Computed values

MS-PBEl run on GeSi7 [R3m], neutral Ge vacancy (site 1 of 2), 48-atom cell, Ge-rich (remark: doubtful: it includes the strain energy of another functional's geometry) finished: formation energy = 3.75 eV
DFT-r2SCAN run on NaZnSiO₃(OH) [P2₁2₁2₁, #19] finished: isochoric specific heat at 298 K = 0.713 J/(g K)
r2SCAN with HSE06 band edges run on a-SiO₂ covered by Pt₃Co (remark: a learned potential made the glass; doubtful) finished: hole barrier = 4.158 eV
DFT-HSE06 run on bismuth telluride (Bi₂Te₃) [R-3c, #167] finished: calculated least direct gap = 1.08 eV, calculated band gap with spin-orbit coupling = 0.32 eV, calculated least direct gap with spin-orbit coupling = 0.38 eV; vs experimental value: Bi2Te3 (R-3m): smallest direct gap = 0.18 eV, band gap = 0.13 eV (298 K)
DFT-HSE06 run on LiNbO3-type ZnGeO3 [R3c], +1% uniaxial strain along [11-20] finished: calculated band gap = 3.62 eV
DFT-r2SCAN run on copper zinc tin sulfide (Cu₂ZnSnS₄) [I-4, #82] finished: lowest optical phonon at the zone centre (negative if imaginary) = 77.15 cm⁻¹, mean lattice thermal conductivity at 300 K = 9.550 W/(m K), lattice thermal conductivity across the c axis at 300 K = 9.436 W/(m K), lattice thermal conductivity along the c axis at 300 K = 9.778 W/(m K), mean lattice thermal conductivity at 300 K with a single isotope of each element = 9.658 W/(m K); vs experimental value: thermal conductivity = 4.72 W/(m K) (300 K), thermal conductivity = 5.1 W/(m K) (single crystal, 295 K, 3-omega method)
r2SCAN+rVV10 run on vertical GeH/MgAl₂Se₄ heterostructure of monolayers finished: binding energy = 7.92 meV/Å², spacing = 2.78 Å, interface dipole = 0.0308 eV
DFT-r2SCAN run on CuAu-ordered GaAlAs2 [P-4m2] finished: shear modulus = 46.2 GPa, Young's modulus = 115 GPa, Poisson ratio = 0.24, density = 4.48 g/cm³, hydrostatic bulk modulus = 74.2 GPa, universal anisotropy index = 0.47
r2SCAN shifted to the HSE06 gap run on RbLiSO3·2H2O [Cm] finished: refractive index at long wavelengths = 1.54, electronic permittivity = 2.38, refractive index at 589 nm = 1.56, birefringence at long wavelengths = 0.034, birefringence at 589 nm = 0.036, Abbe number = 57
DFT-r2SCAN run on W2NiB2 [Immm] finished: plasma energy (a) = 3.5 eV, plasma energy (b) = 3.6 eV, plasma energy (c) = 3.4 eV
r2SCAN+U run on potassium molybdenum fluoride (KMoF₄) [P-1, #2] finished: formation energy = -2.91 eV per atom
DFT-r2SCAN run on Ca-Ir-Pd compound Ca₈IrPd₂ [Cm, #8] finished: field gradient Vzz (Pd) = -7.48 ×10²¹ V/m², field gradient's asymmetry (Pd) = 0.48, quadrupole coupling size (Pd) = 119 MHz, highest NQR line (Pd) = 34.4 MHz
DFT-r2SCAN run on calcium copper arsenide (CaCuAs) [P6₃/mmc, #194], (0001) surface plane, outermost layer a half-occupied layer of Ca, subsurface CuAs (remark: The ionisation energy lies outside the usual range, so it may be wrong) finished: work function = 1.82 eV
DFT-r2SCAN run on copper gold silicide (Cu₂AuSi) [Pmm2, #25] finished: width of hyperbolic range = 0.00 eV, mean interband ε2 from 800 to 2500 nm = 30
DFT-r2SCAN run on Sr-Ag-Al compound Sr₂Ag₃Al [Cm, #8], (31-2) surface plane finished: surface energy = 0.68 J/m²
TM run on tungsten oxide (WO₂) [Fm-3m, #225] (remark: doubtful: it includes the strain energy of another functional's geometry) finished: energy relative to the R3m structure = 514.0 meV/atom